DFT results

Ti<sub>3</sub>MoRu (space group No. 63), ruthenium-99 Mössbauer spectra; DFT (r2SCAN); isomer shift against Ru metal (Ru): 0.11 mm/s; quadrupole coupling (Ru): 0.09 mm/s; field gradient Vzz (Ru): 1.16 ×10²¹ V/m²; field gradient's asymmetry (Ru): 0.37
BeRh<sub>2</sub>O<sub>4</sub>(201) surface (space group No. 62); DFT (r2SCAN) (remark: may be polar); surface energy: 2.13 J/m2
ErNiGa4 (space group Cmcm); DFT (r2SCAN); phonon energy below which half of the resistivity at 77 K lies: 11 meV
Y2CuAu3Si4 (space group P-4m2); DFT (r2SCAN); reflectance (450 nm): 53 %; reflectance (550 nm): 55 %; reflectance (633 nm): 55 %; reflectance (650 nm): 53 %
Cu<sub>12</sub>Sb<sub>3</sub>AsS<sub>16</sub> (space group No. 38); DFT (r2SCAN); energy of formation: -0.30 eV/atom
Ca<sub>6</sub>HfSe<sub>8</sub> (space group No. 225); DFT (r2SCAN); energy of formation: -2.16 eV/atom
InSi<sub>5</sub> (space group No. 123); optB88-vdW; density of states within about 0.2 eV of the Fermi level: 0.453 states/eV per atom
rutile germanium dioxide, As-Sb pair (AsGe–SbGe); hybrid DFT (HSE06); metastable transition level above valence band (+2/+1): 3.45 eV; metastable transition level below conduction band (+2/+1): 0.29 eV; metastable transition level above valence band (+1/0): 2.97 eV; metastable transition level below conduction band (+1/0): 0.77 eV
Cu<sub>2</sub>AgInTiSe<sub>4</sub> (space group No. 111); TPSS (remark: doubtful); hole mass (harmonic mean over directions): 1.043 m_e
Hf<sub>2</sub>Ru<sub>5</sub>B<sub>2</sub>Sb (space group No. 127); DFT (r2SCAN); volume: 13.8 Å³/atom
Cs<sub>3</sub>ZnI<sub>5</sub> (space group No. 62); r²SCAN+rVV10; distance to the next valence band: 0.00 eV
Ca<sub>2</sub>Pt<sub>2</sub>In<sub>3</sub> (space group No. 12); DFT (r2SCAN); volume: 22.7 Å³/atom
rhombohedral La2NiMnO6 (space group R-3), (10-14) surface, ending in 2 O over La2NiMnO2; r²SCAN+U; calculated gap at face: 1.35 eV
LaY2Ga (space group P4/mmm); DFT (r2SCAN); field gradient Vzz (Ga): -3.89 ×10²¹ V/m²; field gradient's asymmetry (Ga): 0.00; quadrupole coupling size (Ga): 16.1 MHz; highest NQR line (Ga): 8.04 MHz
LaAlSi (space group I41md); DFT (r2SCAN); volume: 23.0 Å³/atom
LaMgPd (space group P-62m); DFT (r2SCAN); elastic constant (C11): 82.3 GPa; elastic constant (C12): 46.6 GPa; elastic constant (C13): 55.1 GPa; elastic constant (C33): 90.2 GPa; elastic constant (C44): 29.0 GPa
tetragonal Pd<sub>4</sub>Se (001)/rhombohedral BaTiF<sub>6</sub> (10-10) stack; r²SCAN+rVV10 with HSE06 band edges (remark: this method failed a lab check: a barrier's change between two metals on one substrate); electron barrier: 0.637 eV; hole barrier: 6.00 eV
Sr<sub>2</sub>Ca<sub>4</sub>N<sub>3</sub>Cl<sub>3</sub> (space group No. 164); the study of doping limits (r²SCAN, against HSE06's band edges); n-type doping limit below the conduction-band bottom: 0.01 eV; p-type doping limit above the valence-band top: 0.87 eV
ZrCo<sub>5</sub>Si<sub>3</sub> (space group No. 176); DFT (r2SCAN); states at the Fermi level per eV per atom of its element (Zr 4d): 0.52; states at the Fermi level per eV per atom of its element (Co 3d): 0.59; states at the Fermi level per eV per atom of its element (Si 3p): 0.15
B<sub>2</sub>AsP (space group No. 115), H interstitial (H<sub>i</sub>), in the growth that favours it most; r²SCAN with HSE06 band edges; formation energy with Fermi level in mid gap: 3.00 eV
KYCdCl6 (space group P-31c); r²SCAN+rVV10; electrons per atom (filled shells, K 3p): 6.0; band centre from the valence band top (filled shells, K 3p): -10.81 eV; electrons per atom (filled shells, Y 4d): 1.6; electrons per atom (filled shells, Cd 4d): 10; band centre from the valence band top (filled shells, Cd 4d): -6.13 eV; electrons per atom (filled shells, Cl 3p): 5.6
IrPt<sub>2</sub>Al<sub>2</sub> (space group No. 164), at 20 GPa; PET-OMAD-S (machine-learned potential); lowest optical phonon at the zone centre (negative if imaginary): 144.8 cm⁻¹
C<sub>4</sub>H<sub>12</sub>BrP (space group No. 186); r²SCAN+rVV10; volume: 11.3 Å³/atom; vs measured: volume = 11.90 Å³/atom (295 K, diffraction)
Ca<sub>2</sub>Ag<sub>3</sub>F<sub>8</sub> (space group No. 12); DFT (r2SCAN); field gradient Vzz (Ca): -1.89 ×10²¹ V/m²; field gradient's asymmetry (Ca): 0.18; quadrupole coupling size (Ca): 1.86 MHz; highest NQR line (Ca): 0.397 MHz
W<sub>6</sub>InSn (space group No. 200), on the lattice of Nb6InSn; DFT (r2SCAN); density of states within about 0.2 eV of the Fermi level: 0.597 states/eV per atom
Pd3B (space group Pnma); DFT (r2SCAN); shear modulus: 56 GPa; Young's modulus: 154 GPa
NbIr<sub>2</sub> (space group No. 139); PBEsol+DMFT; largest lasting moment of a d shell in the paramagnet: 0.071 μB; largest instantaneous moment of a d shell: 1.674 μB; mass enhancement of the quasiparticles: 1.017
HgZn<sub>3</sub>S<sub>4</sub>(110) surface (space group No. 31), terminated by HgS over ZnS; DFT (r2SCAN); calculated gap at face: 1.75 eV
LiTlSnSe<sub>2</sub> (space group No. 12); r²SCAN+rVV10; calculated least direct gap: 1.20 eV; calculated band gap with spin-orbit coupling: 0.64 eV
YPd3Cu2 (space group P6/mmm); DFT (r2SCAN); resistivity times mean free path along worst axis: 15.8 ×10⁻¹⁶ Ω m²
Sr<sub>3</sub>Pt<sub>2</sub>Ga<sub>4</sub> (space group No. 12); DFT (r2SCAN); interband ε2 (3 eV): 8.4; interband ε2 (5 eV): 4.6
Cs2NiPo2 (space group Immm); DFT (r2SCAN); energy of formation: -0.64 eV/atom